{"formula": "cubic Tl3VS4 (thallium vanadium sulfide)", "sg": "I-43m, cubic", "xc": "PBEsol", "a-axis length [Å]": 7.443, "measured": "a = 7.497 Å (cubic)"}
{"formula": "rhombohedral V3Mo2", "sg": "R-3m, rhombohedral", "xc": "r2SCAN", "a-axis length [Å]": 4.245, "lattice parameter c [Å]": 13.57}
{"formula": "monoclinic Cd5S4Se", "sg": "Cm, monoclinic", "case": "+4.5% uniaxial strain along [010]", "xc": "HSE06", "a-axis length [Å]": 13.87, "lattice constant b [Å]": 4.387, "lattice parameter c [Å]": 10.18, "crystal density [g/cc]": 4.833, "⟨d_NN⟩ [Å]": 2.563, "minimum first-shell coordination distance d_min of S [Å]": 2.550}
{"formula": "monoclinic CoRu5Sn6", "sg": "C2/m, monoclinic", "case": "-2.4% biaxial strain in the (001) plane", "xc": "PBEsol", "a-axis length [Å]": 10.61, "lattice constant b [Å]": 8.424, "lattice parameter c [Å]": 5.585, "crystal density [g/cc]": 9.503, "⟨d_NN⟩ [Å]": 2.616, "minimum first-shell coordination distance d_min of Ru [Å]": 2.563}
{"formula": "orthorhombic Sc3InAl2N6", "sg": "Amm2, orthorhombic", "xc": "HSE06", "a-axis length [Å]": 4.425, "lattice constant b [Å]": 4.441, "lattice parameter c [Å]": 12.99, "crystal density [g/cc]": 5.043, "⟨d_NN⟩ [Å]": 2.083, "minimum first-shell coordination distance d_min of N [Å]": 2.002}
{"formula": "tetragonal NaYTe4O10", "sg": "P42/nbc, tetragonal", "xc": "r2SCANh", "a-axis length [Å]": 8.969, "lattice parameter c [Å]": 13.379, "measured": "a = 8.934, c = 13.485 Å (298 K, diffraction)"}
{"formula": "orthorhombic Sr2Si5N8", "sg": "Pmn21, orthorhombic", "xc": "optB86b-vdW", "a-axis length [Å]": 5.725, "lattice constant b [Å]": 6.841, "lattice parameter c [Å]": 9.370}
{"formula": "monoclinic Mg2Ni2Si3", "sg": "C2/m, monoclinic", "xc": "r2SCAN", "a-axis length [Å]": 9.183, "lattice constant b [Å]": 3.770, "lattice parameter c [Å]": 6.289, "crystal density [g/cc]": 4.278, "⟨d_NN⟩ [Å]": 2.375, "β (conventional cell) [deg]": 116.8}
{"formula": "HfMn2AsP", "sg": "P4/mmm", "xc": "r2SCAN", "a-axis length [Å]": 3.890, "lattice parameter c [Å]": 9.097, "crystal density [g/cc]": 9.513, "⟨d_NN⟩ [Å]": 2.363}
{"formula": "hexagonal PtAg5", "sg": "P-62m, hexagonal", "xc": "r2SCAN", "a-axis length [Å]": 4.974, "lattice parameter c [Å]": 4.726, "crystal density [g/cc]": 12.04, "⟨d_NN⟩ [Å]": 2.845}
{"formula": "Mg2ZnBN3", "sg": "P63/mmc", "case": "-1.5% biaxial strain in the (0001) plane", "xc": "HSE06", "a-axis length [Å]": 3.402, "lattice parameter c [Å]": 16.56, "crystal density [g/cc]": 3.338, "⟨d_NN⟩ [Å]": 1.729, "minimum first-shell coordination distance d_min of Mg [Å]": 2.087, "maximum first-shell bond length around magnesium [Å]": 2.103}
{"formula": "LaVS4", "sg": "I41/a", "xc": "r2SCAN", "a-axis length [Å]": 6.240, "lattice parameter c [Å]": 14.66, "crystal density [g/cc]": 3.703, "⟨d_NN⟩ [Å]": 2.291}
{"formula": "InAl4Sb5", "sg": "Imm2", "case": "-1.5% biaxial strain in the (001) plane", "xc": "r2SCAN", "a-axis length [Å]": 4.354, "lattice constant b [Å]": 21.77, "lattice parameter c [Å]": 6.335, "crystal density [g/cc]": 4.601, "⟨d_NN⟩ [Å]": 2.672, "minimum first-shell coordination distance d_min of In [Å]": 2.790}
{"formula": "Heusler Ru2HfSn", "xc": "revPBE", "a-axis length [Å]": 6.476}
{"formula": "hexagonal V4SnC2Se", "sg": "P-6m2, hexagonal", "xc": "r2SCAN", "a-axis length [Å]": 3.156, "lattice parameter c [Å]": 11.95, "crystal density [g/cc]": 6.853, "⟨d_NN⟩ [Å]": 2.225}
{"formula": "Au2Cd", "sg": "Immm", "xc": "r2SCAN", "a-axis length [Å]": 3.076, "lattice constant b [Å]": 4.016, "lattice parameter c [Å]": 8.925, "average distance from the Cd site to its 12 nearest neighbors [Å]": 2.964}
{"formula": "monoclinic BaGe3Te4", "sg": "Pm, monoclinic", "xc": "HSE06", "a-axis length [Å]": 4.586, "lattice constant b [Å]": 4.305, "lattice parameter c [Å]": 13.03, "crystal density [g/cc]": 5.630, "⟨d_NN⟩ [Å]": 2.819, "β (conventional cell) [deg]": 97.06}
{"formula": "δ-Al3Ni2", "xc": "r2SCAN", "a-axis length [Å]": 3.999, "lattice parameter c [Å]": 4.872, "crystal density [g/cc]": 4.881, "⟨d_NN⟩ [Å]": 2.421, "measured": "a = 4.04, c = 4.9 Å (D5_13 type), density = 4.76 g/cm³ (hexagonal)"}
{"formula": "hexagonal MnCo3", "sg": "P63/mmc, hexagonal", "case": "+2% biaxial strain in the (0001) plane", "xc": "PBEsol", "a-axis length [Å]": 4.961, "lattice parameter c [Å]": 3.851, "crystal density [g/cc]": 9.376, "⟨d_NN⟩ [Å]": 2.395, "minimum first-shell coordination distance d_min of Mn [Å]": 2.395, "maximum first-shell bond length around manganese [Å]": 2.481}
{"formula": "InSb (indium antimonide)", "xc": "MS2", "a-axis length [Å]": 6.541, "measured": "a = 6.479 Å (cubic)"}
{"formula": "tetragonal BaHfN2", "sg": "P4/nmm, tetragonal", "xc": "r2SCAN", "a-axis length [Å]": 4.122, "lattice parameter c [Å]": 8.396, "crystal density [g/cc]": 8.003, "⟨d_NN⟩ [Å]": 2.228, "measured": "a = 4.128, c = 8.382 Å (powder, diffraction)"}
{"formula": "tetragonal Co2PdNi", "sg": "I-4m2, tetragonal", "xc": "r2SCAN", "a-axis length [Å]": 3.706, "lattice parameter c [Å]": 6.936}
{"formula": "tetragonal Nb3MoRu2", "sg": "P4/mmm, tetragonal", "case": "-1.5% uniaxial strain along [001]", "xc": "r2SCAN", "a-axis length [Å]": 3.202, "lattice parameter c [Å]": 9.363, "crystal density [g/cc]": 9.976, "⟨d_NN⟩ [Å]": 2.727, "minimum first-shell coordination distance d_min of Mo [Å]": 2.734, "maximum first-shell bond length around molybdenum [Å]": 2.734}
{"formula": "hexagonal Zr2SiC", "sg": "P63/mmc, hexagonal", "case": "+1% biaxial strain in the (0001) plane", "xc": "r2SCAN", "a-axis length [Å]": 3.358, "lattice parameter c [Å]": 13.45, "crystal density [g/cc]": 5.625, "⟨d_NN⟩ [Å]": 2.454, "minimum first-shell coordination distance d_min of C [Å]": 2.325, "maximum first-shell bond length around carbon [Å]": 2.325}